According to r2SCAN+rVV10, Tl2Cu2ThSe4 [C2/m] has an atomic volume of 25.3 Å³ per atom.
At the r2SCAN meta-GGA level, YZn2Ga [Amm2] shows a zz component of the Ga electric-field-gradient tensor in its principal axis system of 1.66 ×10²¹ V/m², an EFG asymmetry parameter η at the Ga site of 0.76, a Ga quadrupolar coupling magnitude of 6.86 MHz and a highest Ga NQR frequency of 3.75 MHz.
According to r2SCAN meta-GGA, CaLaNi2Al4 [Amm2] has an imaginary dielectric function ε2 (interband only) at 3 eV of 12 and an imaginary dielectric function ε2 (interband only) at 5 eV of 7.7.
At the r2SCAN+rVV10 with HSE06 band edges level, interstitial H in zinc metaarsenite [P21/c] (at the chemical potential limit most favorable to the defect) (remark: further charges may be stable) shows an E_f(q = +1, EF = E_VBM) of -1.42 eV, an E_f(q = 0, EF = E_VBM) of 1.98 eV and an E_f(q = -1, EF = E_VBM) of 5.25 eV.
At the r2SCAN+rVV10 level, NaAgPuCl6 [P-31c] shows an abs(m_spin) on Pu (SOC) of 3.70 μB and a net spin moment μS from a spin-orbit calculation of 3.84 μB per formula unit.
At the HSE06 hybrid DFT level, the O self-interstitial in amorphous Hf33.33O66.67 (site mean, εF = ε_VBM, chemical potential taken from the total energy of the O2 molecule) (remark: this method failed its lab check; a learned potential made the glass) shows a formation energy in charge state +1 of -0.09 eV, a formation energy in charge state 0 of 0.87 eV, a formation energy in charge state -1 of 3.06 eV and a formation energy in charge state -2 of 4.54 eV.
According to DFT (PBEsol), YMn2SnSi [Cmcm] has an atomic volume of 17.5 Å³ per atom.
According to r2SCAN meta-GGA, KLiS [P63/mmc] has a Pugh ratio (K/G) of 1.36, a longitudinal sound velocity vL of 5.56 km s⁻¹, a transverse sound velocity of 3.39 km s⁻¹, an average sound velocity of 3.74 km s⁻¹, a TD of 393 K and a lower limit of lattice thermal conductivity of 0.86 W m⁻¹ K⁻¹.
At the r2SCAN+rVV10 level, KTl2YCl6 [P21/c] shows a convex hull distance ΔE_hull of 24 meV atom⁻¹, a cohesive energy per atom of 3.84 eV per atom, a ρ of 4.10 g/cm^3 and a formation energy per atom including spin-orbit coupling of -2.015 eV per atom.
According to r2SCAN+rVV10, the (001) surface of Ba2LaInSe4 [P2/m] (ending in half a plane of BaIn over 2 Se, from the bulk band edges) has a surface ionization potential (IP) of 2.59 eV.
According to r2SCAN+rVV10, Sr2Bi2Te5 [P-3m1] (temperature: 600 K) has a κ_lat of 0.89 W m⁻¹ K⁻¹, an isotopically pure lattice thermal conductivity of 0.90 W m⁻¹ K⁻¹, a lattice thermal conductivity κL for 100 nm grains of 0.76 W m⁻¹ K⁻¹, a phononic thermal diffusivity of 0.78 mm²/s, a CV/V of 1.15 MJ/(m³ K) and a heat-capacity-weighted anharmonic linewidth-to-frequency ratio in percent of 4.1.
At the r2SCAN meta-GGA level, Ta2Nb10InSn3 [Pmmm] shows a density of states at the Fermi level of 1.30 per eV per atom.
According to r2SCAN+rVV10, Na3La3PaS8 [R-3m] has an electron DOS mass mde of 0.67 m0, a CB effective density of states at 300 K of 1.4e+19 per cm³, a gap to the next-higher conduction band in the same spin channel of 0.16 eV, an opposite-spin CB edge relative to the overall CB minimum of 0.08 eV, a valence-band density-of-states effective mass of 10 m0 and an effective density of states in the valence band at 300 K of 8.2e+20 per cm³.
At the r2SCAN meta-GGA level, Ca2InRh3O8 [R3m] shows a hydrostatic pressure coefficient of the energy gap of 12.8 meV/GPa, a theoretical V(dE_g/dV) of -1.98 eV, a theoretical direct-gap volume deformation potential aV of -1.98 eV and a K of 155 GPa.
At the HSE06 hybrid DFT level, a neutral vanadium-on-Ti antisite in TiV3 [Fm-3m] (32-atom simulation cell) shows a density of states within about 0.4 eV of the Fermi energy of 1.289 states/eV per atom.
At the r2SCAN meta-GGA level, ordered HfFeIrIn0.5Ga0.5 [P-4m2] shows an atomic volume of 15.2 Å³ per atom.
According to optB86b-vdW, hcp cadmium (at p = 6 GPa) (remark: doubtful: the k-mesh, or the interpolation on it, may be too coarse) has a density of states within about 0.2 eV of the Fermi energy of 0.319 states/eV per atom, a mean Fermi velocity ⟨vF⟩ of 11.38 10⁵ m/s, a free-carrier plasma energy averaged over all directions of 8.726 eV, a ħω_p,ab of 7.866 eV, a c-axis Drude plasma frequency of 10.23 eV and a ρ × λ (directional average) of 9.195 10⁻¹⁶ Ω m².
At the r2SCAN meta-GGA level, Pd8Al [I4/mmm] shows an unscreened Drude plasma energy of 5.87 eV, a lowest bare plasma energy over all polarisations of 5.68 eV, a plasmonic figure of merit −ε′/ε″ at 633 nm of 0.79, a solar absorptance of an opaque sample of 28 %, a luminous transmittance of a 10 nm thick film of 25 % and a hyperbolic bandwidth of 0.00 eV.
According to HSE06 hybrid DFT, naquite (iron monosilicide) has a theoretical band gap Eg of 0.29 eV. Experimentally, it has a band gap of 0.06 eV (B20 cubic chiral, single crystal, electrical resistivity).
At the r2SCAN meta-GGA level, Mg2Zn2Al [P4/mbm] shows a luminous transmittance of a 10 nm thick film of 19 %, a hyperbolic bandwidth of 0.00 eV and a ⟨ε2^inter⟩ (800–2500 nm) of 49.
At the HISS level, MgTi4N5 [Immm] shows a density of states within about 0.2 eV of the Fermi energy of 0.237 states/eV per atom.
According to r2SCAN+rVV10, Ag2HgGeTe3Se [Cm] has a convex hull distance ΔE_hull of 27 meV atom⁻¹, a cohesive energy per atom of 2.79 eV per atom, a ρ of 6.60 g/cm^3 and a formation energy per atom including spin-orbit coupling of -0.116 eV per atom.
According to r2SCANh, of the electrons alone, at long wavelengths, YTiTaO6 [P21/c] has a birefringence magnitude of 0.087 and a refractive index of 2.126.
At the r2SCAN meta-GGA level, the 99Ru nuclear gamma resonance (NGR) spectrum of EuRuOsP2 [I-4m2] shows a Ru isomer shift relative to Ru metal of -0.45 mm/s, a Ru Mössbauer quadrupole coupling constant e²qQ of 0.36 mm/s, a zz component of the Ru electric-field-gradient tensor in its principal axis system of 4.70 ×10²¹ V/m² and an EFG asymmetry parameter η at the Ru site of 0.00.
At the r2SCAN meta-GGA level, NiSn3 [P63/m] shows a ρ of 7.90 g/cm^3, a signed distance to the hull of all other phases (positive above) of 169 meV atom⁻¹, a cohesive energy per atom of 3.54 eV per atom and a DOS at the Fermi level of 0.35 per eV per atom.
At the r2SCAN meta-GGA level, AgPbF4 [I4/mcm] shows an energy separation to the next valence band of the same spin of 0.00 eV.
According to r2SCAN+rVV10, an I-42d MgGeP2 (001)/P-4m2 AlInP2 (001) [zincblende (100)] junction, fit 2 has a closest atomic contact across the interface of 2.34 Å.
According to r2SCAN meta-GGA, Mg2Ag7Sn2Bi [Cmmm] has a mean Bader charge on magnesium atoms of 1.55 e, a mean Bader charge on silver atoms of -0.34 e, a mean Bader charge on tin atoms of -0.40 e and a mean Bader charge on bismuth atoms of 0.11 e.
According to r2SCAN meta-GGA, amorphous Ni64B36 (remark: a learned potential made the glass) has a mass density of 7.807 g/cm^3, an average CN of 11.493, a mean bond length ⟨d⟩ of 2.303 Å and a formation energy E_f of -0.168 eV per atom.
According to HSE06 hybrid DFT, ordered CdS0.25Se0.5Te0.25 [P-4m2] has a theoretical lowest direct band-gap energy E_dir of 1.337 eV.
According to r2SCAN + spin-orbit coupling, p-type conduction in ordered Mg0.5Cd0.5Te0.5Se0.5 [I212121] has a maximum PF/τ at 300 K with a Seebeck coefficient of at least 100 μV/K in magnitude of 7.8 ×10¹⁰ W/(m K² s).
At the r2SCAN meta-GGA level, Y2NiZn2 [C2/m] shows an imaginary dielectric function ε2 (interband only) at 3 eV of 9.3 and an imaginary dielectric function ε2 (interband only) at 5 eV of 5.4.